Computed values

[r²SCAN] Li₄Ag₄Al (#139): V/N = 15.9 Å³ per atom
[r2SCAN+rVV10] Rb2SnI6 (Fm-3m): V/N = 42.3 Å³ per atom [experiment: volume 43.36 Å³/atom (diffraction)]
[r²SCAN] Ru3Au5 (P4/mmm): V/N = 17.5 Å³ per atom
[r2SCAN+SOC] CaPtIn₅ (#123): V/N = 23.7 Å³ per atom
[DFT-LDA] RhCu₂Ga (#123), +1% uniaxial strain along [110]: V/N = 12.3 Å³ per atom
[rVV10] InGa₇Se₆S₂ (#156), +1% uniaxial strain along [11-20]: V/N = 25.5 Å³ per atom
[r2SCAN+U] MgNiFe2O6 (P-3m1): V/N = 10.2 Å³ per atom
[r2SCAN+D4] 1T-silicon ditelluride: V/N = 28.1 Å³ per atom
[HSE06+D3] Ca₂SBr₂ (#164): V/N = 27.1 Å³ per atom
[r²SCAN] CuAu-ordered copper gallium sulfide (#115): V/N = 18.6 Å³ per atom [experiment: CuGaS2 (I-42d): volume 18.72 Å³/atom (diffraction)]
[DFT-LDA] Na₂InGaS₄ (#82): V/N = 23.3 Å³ per atom
[GGA-PBEsol] AlPOTeSe₂ (#1): V/N = 24.8 Å³ per atom
[r2SCAN+U] Cu₃Co₃Te₂O₁₂ (#199): V/N = 11.0 Å³ per atom
[r2SCAN+D3(BJ)-ATM] C₂₈H₂₂O₂S₄ (#14), at 4 GPa: V/N = 8.9 Å³ per atom [experiment: C28H22O2S4 (P21/c) at ambient pressure: volume 10.96 Å³/atom (173 K, diffraction)]
[r²SCAN] PdNbO4 (P21/c): V/N = 11.8 Å³ per atom
[r2SCAN+rVV10] Ge₄SbAs₇ (#26): V/N = 24.6 Å³ per atom
[GGA-PBEsol] CuAl (#191): V/N = 14.8 Å³ per atom [experiment: CuAl (C2/m): volume 14.03 Å³/atom (diffraction)]
[r²SCAN] CeAu₂Al₂ (#129): V/N = 20.4 Å³ per atom
[r2SCAN+D3(BJ)] Bi₂STeCl₂ (#156), -1% uniaxial strain along [0001]: V/N = 30.4 Å³ per atom
[r2SCANh] TlTiTaO₅ (#62): V/N = 14.4 Å³ per atom
[PET-MAD-S 1.6 (machine-learned potential)] Y₄Sn₅Ge (#12): V/N = 26.4 Å³ per atom
[r2SCAN+rVV10] C₈H₄N₁₆O₂ (#14): V/N = 10.9 Å³ per atom
[vdW-DF2] Si (silicon) (#206), -1.6% biaxial strain in the (001) plane: V/N = 19.3 Å³ per atom [experiment: unstrained Si (Ia-3): volume 18.26 Å³/atom (diffraction)]
[r²SCAN] Ru₅Ga₃ (#65): V/N = 13.7 Å³ per atom